Simulation summary

Sr₂UTiS₆ (space group C2/m, monoclinic) / DFT-HSE06 / calculated band gap 0.92 eV
C21H16O (space group P-1) / r²SCAN+rVV10 / calculated band gap 2.81 eV
Np3PuO8 (space group Pm-3m) / DFT-HSE06 / calculated band gap 1.98 eV
Rb₃ScV₂O₈ (space group P-3m1, trigonal) / DFT-HSE06 / calculated band gap 4.72 eV
Hf₄CN₃ (space group P4/mmm, tetragonal), (110) surface, film thickness 11.3 Å / DFT-PBEsol / calculated band gap 0.00 eV
Ce2Ni3ZnSi4 (space group P-4m2) / DFT-r2SCAN / calculated band gap 0.00 eV
C₁₆H₁₁BrCl₂O₂ (space group P-1, triclinic) / DFT-HSE06 / calculated band gap 2.96 eV
ZnSe (space group Pmmn, orthorhombic) / DFT-PBEsol / calculated band gap 1.24 eV [experimental value: ZnSe (cubic, F-43m): band gap 2.67 eV (300 K)]
LuNb₃O₆ (space group P6₃/mcm, hexagonal) / r²SCANh / calculated band gap 2.01 eV
ordered Na₀.₅Li₀.₅FeSn₂O₆ (space group C2, monoclinic) / DFT-HSE06 / calculated band gap 3.49 eV
InAlB2P4 (space group P3m1), -4.5% biaxial strain in the (0001) plane, other dimensions held / DFT-PBEsol / calculated band gap 0.00 eV
Cs₂SrFeBr₆ (space group C2/m, monoclinic) / DFT-HSE06 / calculated band gap 3.85 eV
ordered Ge₀.₅Si₃.₅C (space group R3m, rhombohedral), at 4 gigapascals / r²SCAN+SOC / calculated band gap 0.00 eV
Co₉AgCu₂ (space group P-1, triclinic) / mBEEF / calculated band gap 0.00 eV
C₁₂H₁₇KO (space group P2₁, monoclinic) / DFT-HSE06 / calculated band gap 3.88 eV
ordered Sr₃.₅Ca₀.₅RhO₆ (space group R32, rhombohedral) / DFT-HSE06 / calculated band gap 1.48 eV
C12H10BiBr3N2 (space group P-1) / r²SCAN+rVV10 / calculated band gap 2.31 eV
Rb₃SmDy₂S₆ (space group C2/m, monoclinic) / DFT-HSE06 (remark: 4f levels left out) / calculated band gap 3.17 eV
CuBiOTe (space group P4/nmm, tetragonal), under uniaxial strain of +1.5% in the [100] direction, other dimensions fixed / v2-sregTM / calculated band gap 0.00 eV [experimental value: unstrained CuBiOTe (P4/nmm): band gap 0.4 eV (approximate value)]
Zn3N2 (space group Ia-3) / r²SCANh / calculated band gap 0.77 eV [experimental value: Zn3N2 (Ia-3): optical gap 1.25 eV (film, optical transmission)]
YbIrF₆ (space group Fm-3m, cubic) / DFT-HSE06 / calculated band gap 2.63 eV
LaMoO₄ (space group P2₁/c, monoclinic) / r²SCAN+rVV10 / calculated band gap 0.57 eV
TcH8As4O16 (space group P-1) / HSE06+D3 / calculated band gap 3.40 eV
CoPt₅Zn₄ (space group P4/mmm, tetragonal), (001) in-plane biaxial strain of +0.5% / PBEsol+DMFT / calculated band gap 0.00 eV
RbP3O8 (space group Pc) / DFT-HSE06 / calculated band gap 6.91 eV
Sr₂ScWS₃O₃ (space group Cm, monoclinic) / WC (remark: doubtful: a missing or small moment may come from starting with too little spin, or none) / calculated band gap 0.00 eV
BaPbSe₃ (space group I4/mcm, tetragonal) / MS-PBEl / calculated band gap 0.00 eV
Mg₁₆PdAl₁₂ (space group Cm, monoclinic) / DFT-r2SCAN / calculated band gap 0.00 eV
Cd₄SnTe₅ (space group I4/mmm, tetragonal) / DFT-r2SCAN / calculated band gap 0.00 eV
VW (space group Cmmm, orthorhombic) / DFT-r2SCAN / calculated band gap 0.00 eV
AgV₂Ga₄ (space group I4/mmm, tetragonal) / DFT-HSE06 / calculated band gap 0.00 eV
NaSr₂LaSe₄ (space group P2/m, monoclinic) / DFT-HSE06 / calculated band gap 2.24 eV